{"compound": "VWO4", "space_group": "I41md", "method": "r2SCAN", "maximum on-site magnetic moment [μ_B]": 1.69, "magnetization [T]": 0.54, "unsigned degree of spin polarisation at EF [%]": 100, "lowest energy among non-FM spin configurations, referenced to FM [meV per magnetic atom]": 7}
{"compound": "Cd4SSe3", "space_group": "Cm", "system": "+1% uniaxial strain along [010]", "method": "AM05", "average volume per atom [Å³/atom]": 27.8}
{"compound": "Ga2AlP2Sb", "space_group": "Cm", "system": "on the lattice of Ga2AlP2As", "method": "PBEsol", "calculated band gap [eV]": 0.59}
{"compound": "TiTeSe", "space_group": "P3m1", "method": "r²SCAN+D4", "interlayer sliding barrier [meV/Å²]": 2.30, "interlayer sliding barrier (at the harder gap if there are two) [meV/Å²]": 2.30}
{"compound": "K6MgO4", "space_group": "P63mc", "method": "perturbation theory (r²SCAN)", "ε∞ used in AMSET": 2.9}
{"compound": "CdI2-type palladium ditelluride", "system": "+2.4% biaxial strain in the (0001) plane", "method": "PBE", "frequency of the lowest Γ-point optical mode (negative values denote imaginary frequencies) [cm^-1]": 69.31}
{"compound": "Cu2ZnTiS4", "space_group": "I-4", "method": "r2SCAN", "ρ [g/cm^3]": 4.06, "E_compound − E_competing phases [meV per atom]": 32, "crystal binding energy relative to isolated atoms [eV/atom]": 4.12}
{"compound": "Fe7Sn", "space_group": "Im-3m", "system": "double counting: fixed, kelvin: 1200", "method": "PBEsol+DMFT at 1200 K with a fixed double counting", "percentage of magnetic-ion-derived states at the poorer edge of the DMFT gap Eg, reported as 0 if Eg is zero or set by a wide band [%]": 0.0}
{"compound": "Ba2Co2O5", "space_group": "C2/c", "method": "PBE+U", "magnetic moment [μB per atom]": 0.00}
{"compound": "potassium ferrite", "space_group": "Pna21", "system": "double counting: following, kelvin: 600", "method": "PBEsol+DMFT at 600 K", "percentage of magnetic-ion-derived states at the poorer edge of the DMFT gap Eg, reported as 0 if Eg is zero or set by a wide band [%]": 39}
{"compound": "manganese tetraphosphide", "space_group": "Cc", "method": "the RPA on formation and cohesion (on PBEsol's orbitals)", "remark": "from α-Mn", "RPA formation energy [eV/atom]": -0.38}
{"compound": "ordered Hf0.5Ti0.5Ge", "space_group": "P4/mmm", "method": "PET-OMat-S (machine-learned potential)", "elastic stiffness coefficient c44 [GPa]": 12.74, "Poisson's ratio (Voigt–Reuss–Hill average)": 0.357}
{"compound": "ordered W0.25Mo0.75O2", "space_group": "P1", "method": "r2SCAN", "rigidity modulus [GPa]": 134, "tensile modulus [GPa]": 348}
{"compound": "diamond (C), doped with 10^17.4 cm⁻³ B, grown at 1100 °C", "method": "VASP (PBEsol)", "remark": "an upper limit", "log10 of the number of compensating elementary charges per cm³": 12}
{"compound": "AlTeBr3Cl4", "space_group": "R3", "method": "r²SCAN+D4", "pure quadrupole resonance frequency of Br-79 [MHz]": 241.3}
{"compound": "MnFeCo", "space_group": "Fmm2", "system": "(100) surface, 4.1 Å film", "method": "PBEsol", "mean distance to the closest neighbouring atom [angstrom]": 2.365, "height difference between the highest and lowest nuclei in the film [angstrom]": 2.911, "shortest interatomic distance [angstrom]": 2.328}
{"compound": "CsAu3Se2", "space_group": "P-3m1", "method": "PBEsol", "magnetic moment [μB per atom]": 0.00}
{"compound": "MoSeTe", "space_group": "R3m", "system": "two-dimensional (2D) nanosheet, 4 layers", "method": "LDA", "cleavage energy Ecl [J/m²]": 0.33}
{"compound": "discandium carbide", "space_group": "P-3m1", "method": "r2SCAN", "density of states within about 0.2 eV of the Fermi energy [states/eV per atom]": 0.761, "mean carrier speed at the Fermi energy [10⁵ m/s]": 2.226, "unscreened plasma energy averaged over polarisation directions [eV]": 2.583, "free-carrier plasma energy in the ab plane [eV]": 2.920, "unscreened plasma frequency along c [eV]": 1.722, "orientation-averaged ρλ product [10⁻¹⁶ Ω m²]": 18.91}
{"compound": "Bi2Te2Se", "space_group": "R-3m", "system": "two-dimensional (2D) nanosheet, 2 layers", "method": "PBE+D3(BJ)", "cleavage energy Ecl [J/m²]": 0.44}
{"compound": "Rb3AgCl4", "space_group": "Pm-3m", "method": "PBEsol", "ρ [g/cm^3]": 3.392, "mean distance to the closest neighbouring atom [angstrom]": 3.140, "a-axis length [angstrom]": 6.281, "average distance from Rb to its 6 nearest neighbors [angstrom]": 3.140, "average distance from Ag to its 6 nearest neighbors [angstrom]": 3.140}
{"compound": "Pt4Sn3Sb2Se3", "space_group": "R3", "method": "r2SCAN", "average volume per atom [Å³/atom]": 21.6}
{"compound": "MgZr2Br6", "space_group": "P-3m1", "method": "rev-vdW-DF2", "remark": "the crystal is unstable", "reaction energy for loss of bromine as a solid [eV per Br atom]": 1.89}
{"compound": "LiNiScS3", "space_group": "P6322", "method": "r²SCAN+rVV10", "calculated direct gap Eg^dir [eV]": 1.53}
{"compound": "Cs5K2Fe2F11", "space_group": "I4mm", "method": "r²SCAN+U", "magnetic moment [μB per atom]": 0.00}
{"compound": "ordered Ta0.75Nb0.25P", "space_group": "C2", "method": "PET-OMAD-S (machine-learned potential)", "enthalpy of formation [eV/atom]": -1.05}
{"compound": "Y2IrH2", "space_group": "I4/mmm", "method": "r2SCAN", "enthalpy of formation [eV/atom]": -0.81}
{"compound": "L12 Ag3In", "method": "PBE", "remark": "doubtful", "density of states within about 0.2 eV of the Fermi energy [states/eV per atom]": 0.295}
{"compound": "K2Na2BeP2", "space_group": "R-3m", "method": "r2SCAN", "ρ [g/cm^3]": 1.67, "E_compound − E_competing phases [meV per atom]": 46, "crystal binding energy relative to isolated atoms [eV/atom]": 2.54}
{"compound": "Sc4AlInN6", "space_group": "Pmmn", "method": "PBE", "calculated band gap [eV]": 0.94}
{"compound": "RbS3Cl", "space_group": "R3m", "method": "HSE06@PBE", "calculated band gap [eV]": 2.79}
{"compound": "ScAg2Al", "space_group": "Fm-3m", "experiment": "volume 17.68 Å³/atom (diffraction)", "method": "PBE", "average volume per atom [Å³/atom]": 18.0}